Calculated properties

As measured, FeGe (P6/mmm) has an ordered moment of 1.5 μB (B35-type hexagonal kagome (CoSn type), single crystal, for Fe, neutron scattering). B35 iron germanide was studied in PBE, where its spin magnetic moment μS on the iron atom equals 1.50 μ_B. Fe2(SeO3)3 (ferric selenite) [P63/m, hexagonal] was studied in r²SCAN+U, where its spin magnetic moment μS on the iron atom equals 3.95 μ_B.